Computed values

AgVP2Se6 (001) surface in P1, top layer Se, then 2 Se, from the bulk band edges
functional: r2SCAN+rVV10
surface ionization energy: 5.53 eV

Zr2TaFe in P4mm
functional: r2SCAN with spin–orbit coupling
orbital moment of Ta for c-axis magnetisation: -0.019 μB
orbital moment of Fe for c-axis magnetisation: 0.038 μB
mL(Fe) with spins along the a direction: 0.038 μB

AlSbO4 in Cmmm, calculated at 300 K
functional: r2SCAN
v_median of heat carriers along the axis of largest κ: 4.3 km/s
median τph (heat carriers, highest-κ direction): 9.9 ps

glassy SiMgON (35.5 at.% Si, 6.8 at.% Mg, 17.9 at.% O and 39.9 at.% N)
functional: r2SCAN+rVV10
remark: a learned potential made the glass
⟨Z*⟩ of Mg: 2.11 e
⟨Z*⟩ of N: -2.32 e
⟨Z*⟩ of O: -1.99 e
⟨Z*⟩ of Si: 3.19 e

C10H8AuCl2N3O3 in C2/c
functional: r2SCAN+rVV10
average Bader charge of Au: 1.00 e
average Bader charge of C: 0.20 e
average Bader charge of O: -0.58 e
average Bader charge of N: -0.54 e
average Bader charge of H: 0.15 e
average Bader charge of Cl: -0.41 e

NbFeB2 in Pnma
functional: r2SCAN
smallest boron–boron separation d_min: 1.80 angstrom
first-neighbor distance r(Fe–B): 2.07 angstrom
first-neighbor distance r(Nb–B): 2.42 angstrom

Nb6RuPd in Pm-3
functional: r2SCAN
density of states at the Fermi level: 0.70 per eV per atom

BaSn5 in P6/mmm
functional: r2SCAN
E_form: -0.28 eV per atom

MoS2/GeH van der Waals heterostructure
functional: HSE06 with r2SCAN's spin-orbit shift
computed energy gap of GeH: 1.95 eV
computed energy gap of MoS2: 2.07 eV

K3TeO3F3 in R3
functional: r2SCAN shifted to the HSE06 gap
refractive index perpendicular to the c axis at 589 nm: 1.57
c-axis refractive index at 589 nm: 1.55

Tl2CdMoF6 in Fm-3m
functional: r2SCAN+U
density of states at the Fermi level: 0.15 per eV per atom

CaAgAs in P-62m, electrons
functional: HSE06 with spin–orbit coupling
S at carrier concentration 1e+18 cm⁻³ and T = 300 K: -76 μV/K
S at carrier concentration 1e+19 cm⁻³ and T = 300 K: -68 μV/K
S at carrier concentration 1e+20 cm⁻³ and T = 300 K: -19 μV/K

Sc0.25Al0.75N in P6_3mc, random alloy
functional: r2SCAN
volume: 11.3 Å3/atom

La5ZnPb3 in P6_3/mcm
functional: r2SCAN
N_5d(EF) of La in states/(eV·La atom): 1.03
N_4f(EF) of La in states/(eV·La atom): 0.096
N_3d(EF) of Zn in states/(eV·Zn atom): 0.005
N_6s(EF) of Pb in states/(eV·Pb atom): 0.012
N_6p(EF) of Pb in states/(eV·Pb atom): 0.19

ordered Cd0.5Hg0.25Zn0.25S in Pm, -1.5% isotropic strain within the (001) plane
functional: SevenNet-l3i5+D3(BJ) (machine-learned potential)
strain energy Es: 2.505 meV/atom
average in-plane stress (tensile positive): -1.123 GPa

LaYPd4Ga2 in P-6m2
functional: r2SCAN
zz component of the La electric-field-gradient tensor in its principal axis system: -11.9 ×10²¹ V/m²
EFG asymmetry (La): 0.00
absolute value of eQV_zz/h at the lanthanum nucleus: 59.2 MHz
highest zero-field quadrupole resonance frequency of the La nuclei: 12.7 MHz
zz component of the Y electric-field-gradient tensor in its principal axis system: -4.15 ×10²¹ V/m²
EFG asymmetry (Y): 0.00

ordered Hf0.5Zr1.5PbC in P3m1
functional: r2SCAN
bandgap calculated with spin–orbit coupling (SOC): 0.00 eV

zinc-blende CoN
functional: r2SCAN
remark: metallic, and in good metals electrons carry most of the heat
ratio of bulk modulus to shear modulus: 3.60
longitudinal sound velocity: 6.56 km/s
shear wave velocity: 2.95 km/s
average speed of sound: 3.33 km/s
Debye temperature: 466 K
κph,min: 1.5 W m-1 K-1

Mn2CoSn (110) surface in F-43m, slab thickness = 4.2 Å
functional: SevenNet-l3i5 (machine-learned potential)
surface energy σ: 0.97 J m⁻²

La6S5 in C2/m
functional: r2SCAN+rVV10
E_form: -2.20 eV per atom

Mo2GaC MAX phase in P63/mmc, +2% uniaxial strain along [1-100]
functional: HSE06
lowest optical phonon frequency at Γ (imaginary shown as negative): 83.47 cm⁻¹

ordered Mg0.25Cd0.75Te in Amm2
functional: r2SCAN+rVV10
square root of the a-axis mean-square displacement of Te at 298 K: 0.133 angstrom
b-axis RMS displacement of Te at 298 K: 0.138 angstrom
rms thermal displacement of Te atoms parallel to c at 298 K: 0.135 angstrom

D03 Fe3Ge
functional: LDA
remark: doubtful: it includes the strain energy of another functional's geometry
E_form: -0.18 eV per atom

CmAsO4 in I4_1/a
functional: r2SCAN shifted to the HSE06 gap
absorption threshold for vertical transitions at α = 1 μm⁻¹: 5.66 eV
computed optical absorption onset relative to Eg: 0.12 eV
absorption threshold for vertical transitions at α = 10 μm⁻¹: 5.99 eV
direct optical absorption coefficient α at λ = 589 nm: 0.00 per μm
ideal solar cell efficiency η (thickness L = 0.5 μm, direct absorption): 0.0 %

ordered Mg0.25Cd0.25Zn0.5Se (102) surface in I-42m
functional: r2SCAN+rVV10
surface energy σ: 0.54 J m⁻²

YbAlO3 in Pnma
functional: r2SCAN
valence band edge splitting ΔEv between spin channels: 0.37 eV
spin splitting between the conduction band edges: 5.69 eV

Mg5Pt3 in Cmmm
functional: optPBE-vdW
electronic DOS in a window of about ±0.2 eV centered on the Fermi energy: 0.317 states/eV per atom

Y2Ru2Si2C in C2/m
functional: r2SCAN
electron occupation of the 2p subshell per carbon atom: 3.1
occupied C 2p band center relative to the Fermi level: -4.52 eV

CaTi2O5 in Pmmn
functional: r2SCAN
highest lattice vibrational frequency: 969 cm⁻¹
highest zone-centre LO frequency: 969 cm⁻¹
arithmetic mean of the phonon frequencies: 387 cm⁻¹
Debye temperature from the mean lattice vibrational frequency: 742 K
largest phonon DOS gap: 32 cm⁻¹
vibrational zero-point energy: 71.9 meV/atom

Ni7GaSi2 in I4/mmm
functional: r2SCAN
ε2 at 3 eV excluding the intraband (Drude) term: 9.9
ε2 at 5 eV excluding the intraband (Drude) term: 6.8

ZnBr2 in P4_2/nmc
functional: PBEsol+D3(BJ)
volume: 25.0 Å3/atom
observed: ZnBr2 (I41/acd): volume = 29.42 Å³/atom (diffraction)

Ag3SbSe4 in I-42m
functional: r2SCAN+rVV10
mass per unit volume: 5.82 g/cc